First-principles data

At the r2SCAN+rVV10 level, Cs4PbCl6 (R-3c) shows a modulus of rigidity (G) of 8.8 GPa, an elastic modulus (E) of 22.4 GPa, a Poisson's ratio of 0.27, a crystallographic density Dx of 3.89 g/cc, a hydrostatic bulk modulus of 16.3 GPa and a universal elastic anisotropy index of 0.25. Experimentally, Cs4PbCl6 (R-3c) has a bulk modulus of 13.2 GPa (trigonal phase I, single crystal, 300 K, high-pressure single-crystal X-ray diffraction).
According to r2SCAN+U, orthorhombic Bi2NiO6 (Pnnm, no. 58) has a modulus of rigidity (G) of 55.6 GPa, an elastic modulus (E) of 142 GPa, a Poisson's ratio of 0.28, a crystallographic density Dx of 8.02 g/cc, a hydrostatic bulk modulus of 97.4 GPa and a universal elastic anisotropy index of 1.2.
According to r2SCAN, rhombohedral Pt6Ga8Al (R-3, no. 148) has a modulus of rigidity (G) of 52.4 GPa, an elastic modulus (E) of 141 GPa, a Poisson's ratio of 0.35, a crystallographic density Dx of 11.9 g/cc, a hydrostatic bulk modulus of 152 GPa and a universal elastic anisotropy index of 0.09.
At the r2SCAN level, trigonal VFe2Ni9 (P-3m1, no. 164) shows a modulus of rigidity (G) of 108 GPa and an elastic modulus (E) of 279 GPa.